formula	symmetry	system	method	result	observed
hexagonal NbB2	-	-	PBEsol+DMFT	Sommerfeld constant 2.634 mJ/(mol K²)	Sommerfeld coefficient 2.22 mJ/(mol K²) (roughly, below 10 K, by relaxation calorimetry, on a polycrystal)
cubic Al3Ti	-	uniaxial strain ε = -2% along [110]	PBEsol+DMFT	Sommerfeld constant 5.880 mJ/(mol K²)	-
TiTaMoAl	P4mm	-	r2SCAN	E_above_hull 25 meV atom⁻¹; cohesive energy 5.77 eV per atom; N(E_F) 0.46 per eV per atom; bare electronic specific heat coefficient γ 4.40 mJ/(mol K²); mass density 8.92 g/cc; E_form (SOC) -0.310 eV per atom	-
Pd5Ga3	Cmmm	-	r2SCAN	E_above_hull 29 meV atom⁻¹; cohesive energy 4.25 eV per atom; N(E_F) 0.34 per eV per atom; bare electronic specific heat coefficient γ 6.40 mJ/(mol K²); mass density 10.56 g/cc	-
Cu4La11Si6	C2/m	-	r2SCAN	E_above_hull 0.0 meV atom⁻¹; cohesive energy 4.72 eV per atom; N(E_F) 0.51 per eV per atom; bare electronic specific heat coefficient γ 25.2 mJ/(mol K²); mass density 5.82 g/cc	-
ThS	Fm-3m	-	r2SCAN	E_above_hull 0.0 meV atom⁻¹; cohesive energy 6.49 eV per atom; N(E_F) 0.63 per eV per atom; bare electronic specific heat coefficient γ 2.96 mJ/(mol K²); mass density 9.36 g/cc; E_form (SOC) -2.026 eV per atom	cohesive energy 6.55 eV per atom (heat of atomization), Sommerfeld coefficient 3.7 mJ/(mol K²) (fit below 4.2 K, corrected to stoichiometric ThS, isoperibol calorimetry), density 9.56 g/cm³ (cubic), formation enthalpy -94.5 kcal/mol, or -2.05 eV/atom (single crystal, 298 K)
MoU3K4O12	I4/mmm	-	r2SCAN+U	heat capacity at constant volume (50 K) 96 J/(mol K); heat capacity at constant volume (100 K) 236 J/(mol K); heat capacity at constant volume (200 K) 372 J/(mol K); heat capacity at constant volume (298 K) 426 J/(mol K); heat capacity at constant volume (600 K) 476 J/(mol K); heat capacity at constant volume (1000 K) 490 J/(mol K)	-
Ti2Hf3Sb3	P6_3/mcm	-	r2SCAN	E_above_hull 29 meV atom⁻¹; cohesive energy 5.08 eV per atom; N(E_F) 0.80 per eV per atom; bare electronic specific heat coefficient γ 15.12 mJ/(mol K²); mass density 10.25 g/cc; E_form (SOC) -0.572 eV per atom	-
AlNiCo2C	P4/mmm	-	r2SCAN	E_above_hull 158 meV atom⁻¹; cohesive energy 5.17 eV per atom; N(E_F) 0.53 per eV per atom; bare electronic specific heat coefficient γ 6.30 mJ/(mol K²); mass density 6.94 g/cc	-
MoSc6O12	R-3	-	r2SCAN	V(300 K) 11.42 A^3/atom; density ρ at T = 300 K 4.27 g/cc; static-lattice bulk modulus 179 GPa; K(T = 0 K) 174 GPa; K(T = 300 K) 172 GPa; constant-pressure heat capacity at 300 K 363 J/(mol K)	-
NbMnTlTe3	P2_1/m	-	r2SCAN+rVV10	E_above_hull 43 meV atom⁻¹; cohesive energy 3.82 eV per atom; N(E_F) 0.21 per eV per atom; bare electronic specific heat coefficient γ 3.00 mJ/(mol K²); mass density 7.24 g/cc; E_form (SOC) -0.443 eV per atom	-
WOF4	I4	-	r2SCAN+rVV10	heat capacity at constant volume (50 K) 29.4 J/(mol K); heat capacity at constant volume (100 K) 60.6 J/(mol K); heat capacity at constant volume (200 K) 95.4 J/(mol K); heat capacity at constant volume (298 K) 114.6 J/(mol K); heat capacity at constant volume (600 K) 137.4 J/(mol K); heat capacity at constant volume (1000 K) 144.6 J/(mol K)	WOF4 (C2/m): heat capacity 133.6 J/(mol K) (298.15 K)
Ta3RuS6	P6_322	-	r2SCAN	E_above_hull 9 meV atom⁻¹; cohesive energy 5.93 eV per atom; N(E_F) 0.36 per eV per atom; bare electronic specific heat coefficient γ 8.4 mJ/(mol K²); mass density 8.10 g/cc; E_form (SOC) -1.137 eV per atom	-
Ga2Ni2Ca3	Pbcm	-	r2SCAN	E_above_hull 0.0 meV atom⁻¹; cohesive energy 3.45 eV per atom; N(E_F) 0.53 per eV per atom; bare electronic specific heat coefficient γ 8.68 mJ/(mol K²); mass density 4.27 g/cc	-
InAgRuSc	F-43m	-	r2SCAN	E_above_hull 96 meV atom⁻¹; cohesive energy 4.18 eV per atom; N(E_F) 0.58 per eV per atom; bare electronic specific heat coefficient γ 5.44 mJ/(mol K²); mass density 8.69 g/cc	-
Bi4Ba8O3	I4/mmm	-	r2SCAN+rVV10	E_above_hull 96 meV atom⁻¹; cohesive energy 4.22 eV per atom; N(E_F) 0.67 per eV per atom; bare electronic specific heat coefficient γ 23.9 mJ/(mol K²); mass density 6.27 g/cc; E_form (SOC) -1.814 eV per atom	-
Ni9LaGe2	I4_1/amd	-	r2SCAN	E_above_hull 8 meV atom⁻¹; cohesive energy 4.76 eV per atom; N(E_F) 0.58 per eV per atom; bare electronic specific heat coefficient γ 16.3 mJ/(mol K²); mass density 8.80 g/cc	-
GaCu2Sc2	P4/mbm	-	r2SCAN	E_above_hull 47 meV atom⁻¹; cohesive energy 4.13 eV per atom; N(E_F) 0.70 per eV per atom; bare electronic specific heat coefficient γ 8.20 mJ/(mol K²); mass density 5.68 g/cc	-
ReRh2	Cmcm	-	PBEsol+DMFT	Sommerfeld constant 4.578 mJ/(mol K²)	-
Cu2HgGeSe2S2	Fmm2	-	r2SCAN	vibrational entropy S_vib at T = 50 K 50.4 J/(mol K); vibrational entropy S_vib at T = 100 K 119.2 J/(mol K); vibrational entropy S_vib at T = 200 K 225.6 J/(mol K); vibrational entropy S_vib at T = 298 K 297.6 J/(mol K); vibrational entropy S_vib at T = 600 K 432.0 J/(mol K); vibrational entropy S_vib at T = 1000 K 533.6 J/(mol K)	-
Ni3GeS4	Pc	-	PBEsol+DMFT	Sommerfeld constant 20.248 mJ/(mol K²)	-
PdBaTeO6	P312	-	r2SCAN	heat capacity at constant volume (50 K) 32.4 J/(mol K); heat capacity at constant volume (100 K) 70.2 J/(mol K); heat capacity at constant volume (200 K) 130.5 J/(mol K); heat capacity at constant volume (298 K) 167.4 J/(mol K); heat capacity at constant volume (600 K) 206.1 J/(mol K); heat capacity at constant volume (1000 K) 217.8 J/(mol K)	-
TaNb2W8	C2/m	-	r2SCAN	E_above_hull 13 meV atom⁻¹; cohesive energy 7.75 eV per atom; N(E_F) 0.37 per eV per atom; bare electronic specific heat coefficient γ 9.6 mJ/(mol K²); mass density 16.95 g/cc; E_form (SOC) -0.057 eV per atom	-
GaCu3Zr4	Pmm2	-	r2SCAN	E_above_hull 55 meV atom⁻¹; cohesive energy 4.92 eV per atom; N(E_F) 0.89 per eV per atom; bare electronic specific heat coefficient γ 16.80 mJ/(mol K²); mass density 7.25 g/cc	-